Calculated properties

PBEsol run on YV2Ga2 (space group #139) finished: volume = 17.0 Å³/atom
optB88-vdW run on NbRuIrCu (space group #47), (001)-plane biaxial strain: +2.4% finished: volume = 14.9 Å³/atom
r²SCAN run on Sr2Au3Zn2 (space group #63) finished: volume = 23.2 Å³/atom
r²SCAN+U run on Li2CaNpBr8 (space group #2) finished: volume = 32.4 Å³/atom
HSE06 run on KLu2FeSe6 (space group #148) finished: volume = 29.3 Å³/atom
PBEsol run on CaAuAl4Ge2 (space group #166) finished: volume = 20.0 Å³/atom
r²SCAN+rVV10 run on K2Sc2US6 (space group C2/m) finished: volume = 25.8 Å³/atom
r²SCAN+rVV10 run on Sr3Sn5S12 (space group #230) finished: volume = 25.8 Å³/atom
r²SCAN run on LaHgSi (space group #63) finished: volume = 24.9 Å³/atom
r²SCAN run on HfTiRu2H6 (space group #38) finished: volume = 8.2 Å³/atom
PBEsol run on MgCd2Zn2O5 (space group #160) finished: volume = 13.4 Å³/atom
PET-OMAD-S (machine-learned potential) run on ε-Cu3Sn (space group #59), under uniaxial strain of -2.4% in the [010] direction finished: volume = 13.7 Å³/atom; vs experiment: unstrained Cu3Sn (Pmmn): volume 14.05 Å³/atom (diffraction)
BEEF-vdW run on HfAu (space group #129) finished: volume = 19.9 Å³/atom
r²SCAN+rVV10 run on half-Heusler CePtBi finished: volume = 26.6 Å³/atom
PBEsol run on Mg3MoW2Rh6 (space group #65) finished: volume = 14.6 Å³/atom
r²SCAN run on PtCrSnO6 (space group #102) finished: volume = 10.8 Å³/atom
r²SCAN run on BiPO4 (space group #141) finished: volume = 13.1 Å³/atom; vs experiment: BiPO4 (P21/m): volume 13.44 Å³/atom (diffraction)
LAK run on KMgBiBr6 (space group #149) finished: volume = 34.7 Å³/atom
r²SCAN run on MgCu (space group #221) finished: volume = 15.2 Å³/atom
r²SCAN run on ScTa2(P2O7)3 (space group #14) finished: volume = 13.8 Å³/atom
PBEsol run on MnCo2Bi3S6 (space group #12) finished: volume = 19.6 Å³/atom
r²SCAN run on ZnCdCu4O6 (space group #25) finished: volume = 10.9 Å³/atom
HSE06 run on Ba2AgAs (space group #166) finished: volume = 41.2 Å³/atom
r²SCAN run on La2AgZn3 (space group #69) finished: volume = 23.1 Å³/atom
r²SCAN run on LiAmS2 (space group #166) finished: volume = 21.3 Å³/atom
r²SCAN run on Ca2NiRhZn (space group #44) finished: volume = 19.4 Å³/atom
r²SCAN run on Ba2HgSbBi (space group #36), (001)-plane biaxial strain: +1.5% finished: volume = 39.5 Å³/atom
r²SCAN run on Ni4Pt3 (space group R3) finished: volume = 12.9 Å³/atom
r²SCAN run on KAgSe (space group #129) finished: volume = 26.1 Å³/atom; vs experiment: volume 25.84 Å³/atom (diffraction)
SCAN run on La3AlO (space group #221) finished: volume = 25.4 Å³/atom
PET-OMat-S+D3(BJ) (machine-learned potential) run on Ag2ZnSiSe4 (space group #31) finished: volume = 23.8 Å³/atom
r²SCAN run on KLi2AsS4 (space group #121) finished: volume = 22.4 Å³/atom